Simulation summary

compound & space group & case & theory & result & experimental value \\
\hline
Rb$_2$ZnTe$_3$ & C2/m, No. 12 & - & r2SCAN+rVV10 & density 4.50 g/cm³; energy above competing phases 65 meV/atom; cohesive energy 2.63 eV/atom & - \\
KAlSiO4 & R3 & - & r2SCAN & density 2.45 g/cm³; cohesive energy 5.93 eV/atom & KAlSiO4 (phase not stated): density 2.59 g/cm³ \\
BaCu$_2$Te$_2$ & Pnma, No. 62 & - & r2SCAN & density 6.67 g/cm³; energy above competing phases 28 meV/atom; cohesive energy 3.74 eV/atom & - \\
NH4I7 & R3m & - & r2SCAN & density 3.64 g/cm³; cohesive energy 2.14 eV/atom & - \\
ZrTi$_3$As$_2$ & I4/mmm, No. 139 & - & r2SCAN & density 6.32 g/cm³; cohesive energy 5.24 eV/atom; states at Fermi level 0.592 per eV per atom & - \\
CaThAl$_4$C$_4$ & P$\bar{3}$m1, No. 164 & - & r2SCAN & density 5.34 g/cm³; energy above competing phases 15 meV/atom; cohesive energy 5.65 eV/atom; states at Fermi level 0.14 per eV per atom & - \\
Ca$_2$Pd$_2$Cd & Immm, No. 71 & - & PBEsol & density 6.102 g/cm³; mean distance to the nearest neighbour 2.811 Å; lattice constant a 4.466 Å; lattice constant b 5.804 Å; lattice constant c 8.513 Å; mean distance from the Cd site to its 4 nearest neighbours 2.725 Å & a = 4.446, b = 5.902, c = 8.631 Å (Guinier powder X-ray diffraction, on the paper's own axes) \\
KCuO$_2$ & Cmcm, No. 63 & - & r2SCAN & density 3.21 g/cm³; energy above competing phases -78 meV/atom & - \\
Mo$_2$N & I4$_1$/amd, No. 141 & - & r2SCAN+rVV10 & density 9.59 g/cm³; energy above competing phases 42 meV/atom; cohesive energy 5.97 eV/atom; states at Fermi level 0.66 per eV per atom & density 9.3 g/cm³ (β, tetragonal) \\
MgIr2Pt2Zn3 & P4/mmm & - & r2SCAN & density 14.67 g/cm³; cohesive energy 4.44 eV/atom; states at Fermi level 0.26 per eV per atom & - \\
Tl$_2$CuNiCl$_6$ & P4/mmm, No. 123 & - & r2SCAN+U & density 5.47 g/cm³; states at Fermi level 0.172 per eV per atom & - \\
RbNbO3 & P4mm & - & r2SCAN+U & density 4.64 g/cm³; energy above competing phases 19 meV/atom & - \\
GdAg$_6$Zn & Fm$\bar{3}$m, No. 225 & - & r2SCAN & density 9.73 g/cm³; cohesive energy 2.78 eV/atom; states at Fermi level 0.36 per eV per atom & - \\
inverse spinel Co$_2$VO$_4$ & Imma, No. 74 & - & r2SCAN & density 5.38 g/cm³; energy above competing phases 14 meV/atom; cohesive energy 5.45 eV/atom & - \\
DyNi2Ge2 & I4/mmm & - & r2SCAN & density 8.94 g/cm³; energy above competing phases -43 meV/atom; states at Fermi level 0.60 per eV per atom & - \\
Cd$_2$Mn$_3$CrO$_8$ & R$\bar{3}$, No. 148 & - & r2SCAN & density 5.78 g/cm³; energy above competing phases 13 meV/atom; cohesive energy 4.64 eV/atom & - \\
ZnSi$_3$C$_2$N$_2$ & P$\bar{4}$m2, No. 115 & - & r2SCAN+rVV10 & density 4.09 g/cm³; cohesive energy 5.75 eV/atom & - \\
ZrCl & R$\bar{3}$m, No. 166 & - & vdW-DF3-opt2 & density 4.73 g/cm³; energy above competing phases -29 meV/atom; states at Fermi level 0.27 per eV per atom & - \\
LuSc$_3$Sn$_3$ & R3c, No. 161 & - & r2SCAN & density 6.43 g/cm³; energy above competing phases 38 meV/atom; cohesive energy 4.46 eV/atom; states at Fermi level 0.16 per eV per atom & - \\
half-Heusler HfNiSn & F$\bar{4}$3m, No. 216 & +1.2% equibiaxial strain in (001) & PBEsol & density 10.58 g/cm³; mean distance to the nearest neighbour 2.628 Å; shortest distance from Ni to its first shell of neighbours 2.628 Å; longest distance from Ni to its first shell of neighbours 2.628 Å; strain normal to the (001) plane -0.691 % & unstrained HfNiSn (AgAsMg type, F-43m): density 10.5 g/cm³ (powder, X-ray density) \\
Cs$_2$BiGaBr$_6$ & Fm$\bar{3}$m, No. 225 & - & r2SCAN+rVV10 & density 4.57 g/cm³; energy above competing phases 82 meV/atom; cohesive energy 2.91 eV/atom & - \\
SrCoRhSi$_2$ & I$\bar{4}$m2, No. 119 & - & r2SCAN & density 5.87 g/cm³; cohesive energy 4.96 eV/atom; states at Fermi level 0.30 per eV per atom & - \\
UFeB2 & Pnma & - & r2SCAN & density 11.73 g/cm³; energy above competing phases 151 meV/atom; cohesive energy 5.92 eV/atom; states at Fermi level 0.79 per eV per atom & - \\
Cu$_4$TiS$_4$ & I$\bar{4}$2m, No. 121 & - & r2SCAN & density 4.62 g/cm³; energy above competing phases -51 meV/atom; cohesive energy 4.29 eV/atom & - \\
KMn2P2 & I4/mmm & - & r2SCAN+rVV10 & density 3.46 g/cm³; cohesive energy 3.66 eV/atom; states at Fermi level 0.31 per eV per atom & - \\
RuScBa$_2$O$_6$ & Fm-3m, cubic & - & r2SCAN & density 6.36 g/cm³; cohesive energy 5.91 eV/atom & - \\
cubic KMnCl$_3$ & - & - & r2SCAN+U+rVV10 & density 2.68 g/cm³; energy above competing phases 28 meV/atom & KMnCl3 (tetragonal perovskite): density 2.67 g/cm³ (flotation in toluene) \\
RbYbPt$_3$ & P$\bar{3}$m1, No. 164 & - & r2SCAN & density 11.94 g/cm³; cohesive energy 4.64 eV/atom; states at Fermi level 1.15 per eV per atom & - \\
BaCrSi4O10 & P4/ncc & - & r2SCAN+U & density 3.33 g/cm³; energy above competing phases 1 meV/atom & - \\
BiMgO(BO$_3$) & Pnma, No. 62 & - & r2SCAN+rVV10 & density 5.94 g/cm³; cohesive energy 5.48 eV/atom & - \\
Bi$_2$GaAlO$_6$ & R3, No. 146 & - & r2SCAN+rVV10 & density 8.83 g/cm³; energy above competing phases 35 meV/atom; cohesive energy 4.90 eV/atom & - \\
scheelite-type ScPO$_4$ & - & - & r2SCAN & density 4.04 g/cm³; energy above competing phases 107 meV/atom; cohesive energy 6.19 eV/atom & ScPO4 (pretulite, I41/amd): density 3.71 g/cm³ (calculated from X-ray cell) \\